{"formula": "In₂GaAlP₄", "sg": "Cm, No. 8", "xc": "r2SCAN+D4", "min. optical phonon freq. at Γ (imag. as negative) [cm⁻¹]": 64.87, "mean clamped-ion dielectric constant": 8.887, "n∞ (orientational average)": 2.981}
{"formula": "V₈Fe", "sg": "I4/mmm, No. 139", "xc": "r²SCAN", "formation energy per atom [eV/atom]": -0.04}
{"formula": "HgCd(CO₃)₂", "sg": "C2/c, No. 15", "xc": "r²SCAN", "average Bader charge of Hg [e]": 1.25, "average Bader charge of Cd [e]": 1.45, "average Bader charge of C [e]": 2.37, "average Bader charge of O [e]": -1.24}
{"formula": "BaPr₂ZnO₅", "sg": "I4/mcm, No. 140", "xc": "r²SCAN", "incompressibility [GPa]": 125}
{"formula": "W3Mo", "sg": "Cmcm", "xc": "r²SCAN", "tungsten 5d occupation number per atom": 4.9, "EF-referenced center of mass of the occupied W 5d partial DOS [eV]": -3.17, "molybdenum 4d occupation number per atom": 5.2, "EF-referenced center of mass of the occupied Mo 4d partial DOS [eV]": -3.11}
{"formula": "Ta₂IrCo₃", "sg": "R3̄m, No. 166", "xc": "r²SCAN", "density of states within about 0.2 eV of the Fermi energy [states/eV per atom]": 0.914, "spin polarisation in the vicinity of the Fermi level [%]": -16.70, "max. atomic spin moment ms [Bohr magnetons]": 1.640}
{"formula": "NaSr₃IrO₆", "sg": "R3̄c, No. 167", "xc": "r²SCAN", "hull distance [meV atom⁻¹]": 0.0, "cohesive energy Ec [eV/atom]": 5.10, "crystal density [g/cm3]": 6.17, "SOC-corrected formation energy [eV/atom]": -2.327}
{"formula": "TaNbBC", "sg": "Cmcm, No. 63", "xc": "PBEsol", "formation energy per atom [eV/atom]": -0.74}
{"formula": "KLi₄NbO₅", "sg": "P1̄, No. 2", "case": "Li-on-K antisite, growth conditions most conducive to defect formation", "xc": "r2SCAN with HSE06 band edges", "remark": "further charges may be stable", "defect formation energy at the valence band maximum (q = 0) [eV]": 0.43}
{"formula": "Fe3Ru", "sg": "P4/mmm", "xc": "r²SCAN", "nearest-neighbour Fe–Fe distance [Å]": 2.50, "shortest Fe–Ru bond length [Å]": 2.55}
{"formula": "layered perovskite Sr₂TiO₄", "xc": "optB86b-vdW", "volume [Å³ per atom]": 13.6, "experiment": "volume = 13.58 Å³/atom (diffraction)"}
{"formula": "In₂O(AsO₄)", "sg": "P1̄, No. 2", "xc": "r²SCAN", "bulk modulus divided by modulus of rigidity": 1.96, "speed of sound (longitudinal) [km/s]": 5.04, "speed of sound (transverse waves) [km/s]": 2.78, "average elastic wave velocity vm [km/s]": 3.09, "Debye characteristic temperature [K]": 389, "glass limit of κ_lat [W m⁻¹ K⁻¹]": 1.1}
{"formula": "GeAs₃", "sg": "R3̄m, No. 166", "xc": "r2SCAN+rVV10", "Ge-site Vzz [×10²¹ V/m²]": 1.64, "ηQ(Ge)": 0.00, "magnitude of CQ(Ge) [MHz]": 7.78, "position of the highest-frequency peak in the germanium NQR spectrum [MHz]": 1.30, "As-site Vzz [×10²¹ V/m²]": -6.65, "ηQ(As)": 0.86}
{"formula": "c-BN", "case": "N vacancy, growth conditions most conducive to defect formation", "xc": "r2SCAN with HSE06 band edges", "remark": "further charges may be stable", "defect formation energy at the valence band maximum (q = +3) [eV]": -0.52, "defect formation energy at the valence band maximum (q = +2) [eV]": -0.02, "defect formation energy at the valence band maximum (q = +1) [eV]": 0.76, "defect formation energy at the valence band maximum (q = 0) [eV]": 5.41, "defect formation energy at the valence band maximum (q = -1) [eV]": 10.28, "defect formation energy at the valence band maximum (q = -2) [eV]": 14.84}
{"formula": "Tm4(Te4O10)(SO4)4", "sg": "P-1", "xc": "HSE06", "remark": "4f levels left out", "computed bandgap [eV]": 5.19}
{"formula": "Chevrel-phase DyMo₆Se₈", "xc": "r²SCAN", "resistivity–mean free path product along the worst axis [×10⁻¹⁶ Ω m²]": 104}
{"formula": "Ce₂NpHfN₆", "sg": "P2₁/c, No. 14", "xc": "r2SCAN shifted to the HSE06 gap", "computed absorption onset relative to the band gap [eV]": 0.05, "energy at which direct absorption first reaches 10 per micrometre [eV]": 2.29, "direct contribution to the absorption coefficient at 589 nm [per μm]": 1.3, "ideal solar cell efficiency for a 0.5 μm thick absorber with direct absorption only [%]": 20.3}
{"formula": "BaTaF₇", "sg": "Pa3̄, No. 205", "case": "Mo atom occupying a Ta lattice site", "xc": "HSE06", "(+/0) CTL above the VBM [eV]": 3.80, "(+/0) CTL below the CBM [eV]": 4.26, "(0/-) CTL above the VBM [eV]": 5.18, "(0/-) CTL below the CBM [eV]": 2.88}
{"formula": "FeTa₂S₆", "sg": "Cm, No. 8", "xc": "r2SCAN+SOC", "remark": "The undoped crystal's own electrons and holes change the coefficient by 10 μV/K or more up to 10¹⁸ per cm³ at 900 K, and the second set's often at heavier doping and lower temperature too. Those values hang on the gap, and on giving electrons and holes the same relaxation time. r2SCAN usually makes a gap too narrow", "Seebeck coefficient along the maximum-conductivity direction at zero doping and T = 600 K [uV/K]": 61, "Seebeck coefficient along the maximum-conductivity direction at zero doping and T = 900 K [uV/K]": 65, "intrinsic S at T = 600 K along the principal axis with the second-largest σ [uV/K]": 91, "intrinsic S at T = 900 K along the principal axis with the second-largest σ [uV/K]": 75, "intrinsic thermopower along the third most conductive direction at 600 K [uV/K]": -860, "intrinsic thermopower along the third most conductive direction at 900 K [uV/K]": -545}
{"formula": "P4̄3m Cu₃TaSe₄(100)/Cmce Bi₂TeO₆(010) interface", "xc": "r2SCAN+rVV10", "shortest nearest-neighbor distance across the interface [Å]": 2.04}
{"formula": "BaTi5O11", "sg": "P21/c", "xc": "evGW0", "computed bandgap [eV]": 4.84}
{"formula": "BaSrMgSb₂", "sg": "Cmc2₁, No. 36", "case": "for T = 600 K", "xc": "r2SCAN+rVV10", "median heat-carrier MFP [nm]": 10, "median group velocity of heat-carrying phonons [km/s]": 1.7, "median lifetime of heat-carrying phonons [ps]": 5.7}
{"formula": "Ni₂PdO₄", "sg": "Cmmm, No. 65", "xc": "r2SCAN+U", "shortest Pd–O bond length [Å]": 1.99, "shortest Ni–O bond length [Å]": 2.10}
{"formula": "orthorhombic MoRuP", "xc": "r²SCAN", "ε′(633 nm)": 13, "imaginary dielectric function ε2(633 nm)": 33}